La3IrPt2Ga3 (P-62m) by DFT (r2SCAN) => bulk modulus 97 GPa
CdI2-type germanium(II) iodide by rev-vdW-DF2 => formation energy -0.35 eV per atom [observed: formation enthalpy -77.83 kJ/mol, or -0.2689 eV/atom (powder, 298 K, solution calorimetry)]
LaCu3Te3 (R-3) by r²SCAN+rVV10 => energy above hull 74 meV/atom, cohesive energy 4.10 eV/atom, density 6.78 g/cm³, formation energy with spin-orbit coupling -0.649 eV/atom
Cd3In2Se6 (R3) by an optimally tuned hybrid (PBE-based, with a spin-orbit correction) => calculated excess of the least direct gap over the band gap, by the optimally tuned hybrid 0.00 eV
copper monochloride-IV by DFT (r2SCAN) => rms displacement along one axis at 298 K (Cu) 0.143 Å, rms displacement along one axis at 298 K (Cl) 0.114 Å
As2SeS2 (P21/c), nitrogen atom occupying a selenium lattice site, in the growth that favours it most by r²SCAN+rVV10 with HSE06 band edges => formation energy with Fermi level in mid gap 2.94 eV
MoIrZn2 (P4mm) by DFT (r2SCAN) => plasma frequency 4.72 eV, rms Fermi velocity 5.83 ×10⁵ m/s, resistivity times mean free path 13.6 ×10⁻¹⁶ Ω m², lowest plasma frequency 4.22 eV, highest plasma frequency 4.95 eV, resistivity times mean free path along best axis 12.2 ×10⁻¹⁶ Ω m²
YCuZnAs2 (P3m1) by DFT (r2SCAN) => largest longitudinal e 0.40 C/m², largest longitudinal d 10.1 pC/N, largest shear d 26.1 pC/N, size of hydrostatic d 0.6 pC/N, largest longitudinal g 41.2 mV m/N, largest thickness coupling k2 0.4 %
Cs4MnAs2S8 (P-1) by r²SCAN+rVV10 => volume 30.8 Å³ per atom [observed: volume 32.19 Å³/atom (293 K, diffraction)]
Pd3TeSSe4 (P3m1), +0.5% biaxial strain in the (0001) plane by DFT-LDA => calculated band gap 0.00 eV
Ta4Co2N (Fd-3m) by DFT (r2SCAN) => formation energy -0.59 eV per atom
Tl2POF5 (I4mm) by hybrid DFT (HSE06) => calculated band gap 4.61 eV
La2Cu2Au3 (C2/m) by WC => density of states within about 0.2 eV of the Fermi level 0.602 states/eV per atom
calcium ferrite-type MgAl2O4 (Pnma), (100) surface, ending in O over Al by DFT (r2SCAN) => outer atoms move out from slab middle (O) 0.10 Å
Cs3Cu5Mg3F24 (Cm) by r²SCAN+U => twist of the spin spiral 450 ° per nm, period of the spin spiral 8 Å, angle from collinear of the spiral's nearest spins that turn 67 °
PuRu (Pm-3m), +1.6% uniaxial strain along [110] by DFT (PBEsol) (remark: doubtful) => volume 18.3 Å³ per atom [observed: unstrained PuRu (Pm-3m): volume 19.03 Å³/atom (diffraction)]
InGeAsS (P3m1), at 300 K by r²SCAN+rVV10 => median speed (heat carriers along the best direction) 1.8 km/s, median lifetime (heat carriers along the best direction) 32 ps
LuThS2 (R-3m) by DFT (r2SCAN) => volume 21.4 Å³ per atom
GaVO4 (C2/m), at 300 K by DFT (r2SCAN) => lattice thermal conductivity within one 100 nm grain (a) 2.9 W/(m K), lattice thermal conductivity within one 100 nm grain (b) 5.8 W/(m K), lattice thermal conductivity within one 100 nm grain (c) 2.5 W/(m K)
ErW(CN)8·4H2O (P4/nmm) by r²SCAN+rVV10 => field gradient Vzz (H) 3.52 ×10²¹ V/m², field gradient's asymmetry (H) 0.14, quadrupole coupling size (H) 0.243 MHz, highest NQR line (H) 0.191 MHz
C6H12FeN8O8 (P-1) by r²SCAN+rVV10 => nearest neighbours (O–H) 0.97 Å, nearest neighbours (C–H) 1.08 Å, nearest neighbours (C–N) 1.16 Å, nearest neighbours (O–N) 1.23 Å, nearest neighbours (Fe–N) 1.88 Å
A15 Cr3Rh (Pm-3n), Ti substituting for Cr, 1 in 24 by DFT (r2SCAN) (remark: doubtful: it includes the strain energy of another functional's geometry) => substitution energy -4.00 eV
Sr2Pt4ZnGe3 (P-4m2) by DFT (r2SCAN) => states at the Fermi level per eV per atom of its element (Sr 4d) 0.47, states at the Fermi level per eV per atom of its element (Pt 5d) 0.37, states at the Fermi level per eV per atom of its element (Zn 3d) 0.012, states at the Fermi level per eV per atom of its element (Ge 4s) 0.059, states at the Fermi level per eV per atom of its element (Ge 4p) 0.60
Ca2RhRuO6 (P21/c) by r²SCAN + spin-orbit coupling => orbital moments (spins along [1 0 0.61], Rh) 0.027 μB, orbital moments (spins along [1 0 0.61], Ru) -0.002 μB, orbital moments (spins along [1 0 −0.46], Rh) 0.025 μB, orbital moments (spins along [1 0 −0.46], Ru) -0.002 μB
Sr3Al2 (Cmmm) by DFT (r2SCAN) => absorption of a small sphere in water (400 to 700 nm) 37 μm²/μm³, absorption of a small sphere in water (700 to 1350 nm) 8.1 μm²/μm³
monoclinic zirconium(IV) oxide (P21/c), aluminum atom occupying a zirconium lattice site neighboring a calcium atom occupying a zirconium lattice site by hybrid DFT (HSE06) (remark: the host may rearrange around Al_Zr–Ca_Zr(0); the host may rearrange around Ca_Zr(0)) => binding energy (positive if they attract) (between neutral defects) 1.26 eV
CoPt7 (Fm-3m) by hybrid DFT (HSE06) => spin polarisation near the Fermi level -13.02 %, largest spin moment on one atom 2.518 μB
CaMoSe4 (I41/a) by DFT (PBEsol) => formation energy -0.64 eV per atom
tetragonal PbTiO3 (P4mm) by DFT (r2SCAN) => mean longitudinal polar phonon 65 meV
Pt3Ga7 (Im-3m), valence-band holes by r²SCAN + spin-orbit coupling (remark: The undoped crystal's own electrons and holes change the coefficient by 10 μV/K or more up to 10²¹ per cm³ at 300 K, up to 10²¹ at 600 K and up to 10²¹ at 900 K, and the second set's often at heavier doping and lower temperature too. Those values, of which some even have their sign reversed, hang on the overlap, and on giving electrons and holes the same relaxation time. HSE06 gives these bands no gap) => Seebeck coefficient at 600 K (doping 1e+18 per cm³) -1 μV/K, Seebeck coefficient at 600 K (doping 1e+19 per cm³) -1 μV/K, Seebeck coefficient at 600 K (doping 1e+20 per cm³) -1 μV/K, Seebeck coefficient at 600 K (doping 1e+21 per cm³) -4 μV/K
Cu2ZnSi0.5Sn0.5S4 (Pmn21), randomly mixed alloy by DFT (r2SCAN) => mixing energy 8.7 meV/atom, interaction parameter 0.277 eV per shared site, density 4.34 g/cm³, volume above Vegard's law 0.1 %
Y6Te5S (C2/m) by r²SCAN+rVV10 => plasma frequency 1.11 eV, rms Fermi velocity 2.74 ×10⁵ m/s, resistivity times mean free path 123 ×10⁻¹⁶ Ω m², lowest plasma frequency 0.95 eV, highest plasma frequency 1.34 eV, resistivity times mean free path along best axis 91.9 ×10⁻¹⁶ Ω m²